First-principles data

Calculations on Mo<sub>2</sub>CAl in P-6m2, no. 187 with DFT-PBE yield a formation energy of -0.11 eV/atom.
With DFT-r2SCAN, we obtain for HfCo3 in Pm-3m a root-mean-square Fermi velocity of 3.07 10⁵ m/s and an excess of the majority spin's squared plasma frequency over the minority's of -9.4 eV².
With DFT-r2SCAN, we obtain for LaFe<sub>2</sub>P<sub>2</sub> in I4/mmm, no. 139 a formation energy of -0.92 eV/atom.
Calculations on Hg2SSe in Cm with Stillinger-Weber (force field) yield a volume of 26.6 Å³/atom.
With r²SCAN, from the Fermi surface, we obtain for Li<sub>3</sub>PtH<sub>3</sub> in P4/mmm, no. 123 a mean plasma frequency of 3.64 eV.
With r²SCAN+rVV10, we obtain for BaMg2SnBi in P4/nmm (wavelength: 633, thickness: 10) a least plasma energy over polarisations of 0.45 eV, a ratio of the second-greatest to the greatest of the three principal plasma energies of 1, a reflectance at 633 nm of 47 %, a plasmonic quality −ε1/ε2 at 633 nm of 0.00, a lightness L* of 76 and a redness a* of -2.
Calculations on GeB<sub>2</sub>O<sub>5</sub> in Pna2<sub>1</sub>, no. 33 with DFT-HSE06 yield a computed band gap of 7.18 eV.
With DFT-r2SCAN, we obtain for RbHTe in P4mm a formation energy of -0.61 eV/atom.
With DFT-r2SCAN, we obtain for Ca<sub>4</sub>LaN<sub>3</sub> in R-3m, no. 166 a density of 3.09 g/cm³, an energy above competing phases of 12 meV/atom, a cohesive energy of 4.37 eV/atom and a states at Fermi level of 0.20 per eV per atom.
Experimentally, ZnO (P63mc) has a thermal conductivity of 0.54 W/(cm K) (wurtzite, 300 K), a thermal conductivity of 60 W/(m K) (wurtzite, in the basal plane) and a thermal conductivity of 54 W/(m K) (single crystal, along c, 300 K). With DFT-PBEsol, we obtain for zinc oxide a lowest optical phonon at the zone centre (negative if imaginary) of 94.81 cm⁻¹, a mean lattice thermal conductivity at 300 K of 47.19 W/(m K), a lattice thermal conductivity across the c axis at 300 K of 44.90 W/(m K), a lattice thermal conductivity along the c axis at 300 K of 51.77 W/(m K) and a mean lattice thermal conductivity at 300 K with a single isotope of each element of 52.51 W/(m K).
With r²SCAN, Reuss's bound at 300 K, we obtain for Li4TiGeO6 in Cm a Reuss bulk modulus at 300 K by r2SCAN of 66.1 GPa.
When La2ZnTiO6 (P21/c) is measured, the band gap is 3.9 eV (powder, diffuse reflectance). With DFT-HSE06, we obtain for lanthanum zinc titanate in R-3, no. 148 a computed band gap of 4.93 eV.
Calculations on TiAgAl2 in I-4m2 with PET-OMat-S (machine-learned potential) yield a lowest optical phonon at the zone centre (negative if imaginary) of 149.3 cm⁻¹.
Calculations on a free-standing 2D crystal of arsenic triselenide in R-3m, no. 166 (2-layer slab) with PBE+D3(BJ) yield a cleavage energy of 0.43 J/m2.
With DFT-PBEsol, we obtain for cubic perovskite lead hafnate a lattice constant a of 4.107 Å, a density of 10.39 g/cm³ and a mean distance to the nearest neighbour of 2.224 Å.
With HSE06@PBE, we obtain for RbO<sub>3</sub>Cl in R3m, no. 160 a computed smallest direct gap of 6.781 eV.
With DFT-PBE, we obtain for NaNCO in R3m, no. 160 a static dielectric constant of 4.6.
Measurements on RuSe2 (Pa-3) at ambient pressure find a volume of 17.42 Å³/atom (diffraction). Calculations on RuSe2 in Pa-3 (at 3 GPa) with PET-OMAD-S (machine-learned potential) yield a volume of 16.9 Å³/atom.
With PET-OMat-S (machine-learned potential), we obtain for indium nitride ((0001) biaxial strain, ε = -2.4%) an energy relative to the unstrained cell of 14.27 meV/atom and a mean in-plane stress, positive in tension of -6.137 GPa.
Calculations on GaAlNP in P3m1, no. 156 (+2% uniaxial strain parallel to [0001]) with DFT (LDA) yield a volume of 14.9 Å³/atom.
Measurements on unstrained BaSe (Fm-3m) find a volume of 35.94 Å³/atom (diffraction). With PET-MAD-S 1.6+D3(BJ) (machine-learned potential), we obtain for rock-salt BaSe in Fm-3m (+1.5% biaxial strain in the (001) plane) a volume of 36.9 Å³/atom.
With r²SCAN+U, we obtain for Mn2Ta2O9 in C2/m (remark: the magnetic order is undecided) a magnetic moment of 0.46 μB/atom.
Calculations on Mn2Ir4ZnGa in P4/mmm with DFT-r2SCAN yield a lead of the lowest order, collinear or not, over parallel spins of 95 meV per magnetic atom.
With r²SCAN+rVV10, we obtain for Cs4PdBr2 in Cmmm a density of 3.54 g/cm³, an energy above competing phases of 117 meV/atom and a cohesive energy of 2.57 eV/atom.
Calculations on GaYN<sub>2</sub> in P-4m2, no. 115 with DFT-PBEsol yield a static dielectric constant of 13.6.
Calculations on CrNbVN<sub>3</sub> in P-62m, no. 189 with DFT-PBE yield a density of 6.539 g/cm³, a mean distance to the nearest neighbour of 1.950 Å, a lattice constant a of 5.001 Å and a lattice constant c of 5.578 Å.
Measurements on unstrained Li3Sb (Fm-3m) find a volume of 17.75 Å³/atom (diffraction). With DFT-PBEsol, we obtain for beta-lithium antimonide ((001) biaxial strain, ε = -0.8%) a volume of 17.0 Å³/atom.
With DFT-HSE06, we obtain for LaOS in Cmce, no. 64 a bulk modulus in HSE06 of 93 GPa, a shear modulus in HSE06 of 44 GPa and a Young's modulus in HSE06 of 113 GPa.
Calculations on Cs2SrCdBr6 in P-3m1 with r²SCAN+rVV10 yield a highest vibration at Γ, without the longitudinal shift of 195 cm⁻¹, a frequency of the strongest Raman line of 154 cm⁻¹, a scattering efficiency of the strongest Raman line above 50 cm⁻¹ of 187.4 10⁻⁹ per cm and steradian, a scattering efficiency of all the Raman lines above 50 cm⁻¹, longitudinal ones aside of 341.3 10⁻⁹ per cm and steradian and a share of the strongest Raman line in the area of all above 50 cm⁻¹, longitudinal ones aside of 55 %.
Calculations on nickeline (nickel arsenide) (uniaxially strained by +1.5% along [0001], zero transverse strain) with DFT-PBEsol yield a mean distance to the nearest neighbour of 2.427 Å, a shortest distance from Ni to its first shell of neighbours of 2.427 Å and a longest distance from Ni to its first shell of neighbours of 2.508 Å.
With DFT-r2SCAN, we obtain for BaMg<sub>2</sub>P<sub>2</sub> in I4/mmm, no. 139 a computed band gap of 1.06 eV.
With DFT-r2SCAN, we obtain for Y<sub>2</sub>Sc<sub>2</sub>Ge<sub>2</sub>C in I4/mmm, no. 139 a density of 4.86 g/cm³, an energy above competing phases of -110 meV/atom, a cohesive energy of 5.53 eV/atom and a states at Fermi level of 0.06 per eV per atom.